HSE06 run on Fe₅Cd₄CsS₁₂ (P1) finished: calculated Eg (direct) = 2.17 eV
r²SCAN+rVV10 run on ZrRu(100) (Pm3̄m)/MoS₂(0001) (P6₃/mmc) junction finished: shortest nearest-neighbour distance across the interface = 2.55 Å, interface dipole = -0.64 eV
HSE06 run on Sr2GaSbO6 (I4/m), (100) surface, ending in 2 O over Sr2GaSbO2, from the bulk band edges finished: surface EA = 4.56 eV
r²SCAN+U+rVV10 run on FeNF₂ (C2/m) finished: Curie temperature TC = 9.2 K, mean-field estimate of the ordering temperature = 21 K, Curie–Weiss temperature = 21 K, spin-wave bandwidth = 4.4 meV
r²SCAN run on MoSb2S (C2/m) finished: density of states at the Fermi level = 0.15 per eV per atom
r²SCAN run on beta-V₂Cu₂O₇ (C2/c) finished: bulk modulus B = 80 GPa; vs expt.: bulk modulus 53.9 GPa (single crystal, single-crystal X-ray diffraction in helium)
HSE06 run on Rb6Cl2IBr3 (C2) finished: calculated band-gap energy = 5.18 eV
PBEsol+DMFT run on Al₆Pt₂TiTa₃ (P3m1) finished: largest long-lived d-shell local moment in the paramagnetic state = 0.188 μ_B, maximum instantaneous local moment of a d shell = 1.630 μ_B, quasi-particle mass in units of the bare band mass = 1.053
r²SCAN+rVV10 run on Ba7AsS5 (Cmcm) finished: per-atom electron population of the occupied S(3p) states = 5.5, S 3p-band center vs. EF (occupied states) = -3.50 eV
r²SCAN run on stannite CuZn2InS4 (I-42m), at 300 K finished: median free path of the heat carriers = 240 nm, median heat-carrier speed = 2.6 km/s, median relaxation time of heat-carrying phonons = 89 ps
r²SCAN run on Mo₃TaHf₂ (Cmm2) finished: intrinsic resistivity at 300 K = 28.0 uOhm cm
r²SCAN+rVV10 with HSE06 band edges run on NiB(010) (Cmcm) deposited on In₂O₃(110) (Ia3̄) (remark: this method failed a lab check: a barrier's change between two metals on one substrate) finished: Schottky barrier Φn = 0.17 eV, Schottky barrier Φp = 2.44 eV
r²SCAN+rVV10 run on naquite (FeSi), ruthenium dopant on a silicon site (RuSi), sublattice concentration 1/16 (remark: doubtful: the moment doesn't fit the electron count, so bands are partly filled on this k-mesh) finished: total magnetic moment per cell = 22.51 μ_B, maximum spin magnetic moment on a single atom = 2.332 μ_B
HSE06 run on Ag2CdSiSe2S2 (C2), Si vacancy finished: (2+/+) CTL above the VBM = 0.62 eV, (2+/+) CTL below the CBM = 1.10 eV, (-/2-) CTL above the VBM = 1.00 eV, (-/2-) CTL below the CBM = 0.72 eV
r²SCAN run on AlN, zirconium-calcium pair (ZrAl–CaAl) (remark: at or just beyond a band edge in HSE06) finished: (-/2-) CTL above the VBM = 5.02 eV
r²SCAN run on Ga₄MnCo₃Sr₈As₄O₁₂ (P4̄2m) finished: bulk modulus B = 95 GPa
r²SCAN run on O3-CrKS₂, T/K = 300 finished: median speed of heat-carrying phonons along the highest-κ direction = 2.3 km/s, median relaxation time of heat-carrying phonons along the highest-κ direction = 6.8 ps
r²SCAN run on RuRhZnSb (F-43m) finished: density of states at the Fermi energy including spin-orbit interaction = 0.44 per eV per atom
r²SCAN+D3(BJ) run on C₁₈H₁₂F₄ (P1̄), uniaxial strain ∥ [010]: -1% finished: E(ε) − E(0) = -0.054 meV atom⁻¹, applied uniaxial stress (σ > 0 for tension) = 0.045 GPa
r²SCAN run on Mn0.5Zn0.5Pd (P4/mmm), random alloy finished: mean separation between nearest-neighbor manganese atoms = 2.85 Å, ⟨dNN(Mn–Zn)⟩ = 2.88 Å, ⟨dNN(Mn–Pd)⟩ = 2.69 Å, mean separation between nearest-neighbor zinc atoms = 2.89 Å, ⟨dNN(Zn–Pd)⟩ = 2.66 Å
r²SCAN-L run on ordered Nb₀.₅Ta₀.₅C (R3̄m) finished: electronic DOS in a window of about ±0.2 eV centered on the Fermi energy = 0.350 states/eV per atom, mean Fermi speed = 7.176 10⁵ m/s
LDA (VWN) run on In₃MgBa (I4̄m2), -1% isotropic strain within the (001) plane finished: electronic DOS in a window of about ±0.2 eV centered on the Fermi energy = 0.322 states/eV per atom
r²SCAN run on Hf₂GeSb (R3m) finished: absorption cross section per particle volume (C_abs/V) for a small sphere immersed in water, 400 to 700 nm = 11 μm²/μm³, absorption cross section per particle volume (C_abs/V) for a small sphere immersed in water, 700 to 1350 nm = 4.8 μm²/μm³
r²SCAN+U run on MoGaCa₂O₆ (P2₁/c) finished: Nv at 300 K = 5.7e+20 cm^-3, separation of the two highest valence bands in the VBM spin channel = 0.00 eV, splitting between the highest spin-up and highest spin-down valence states = 1.76 eV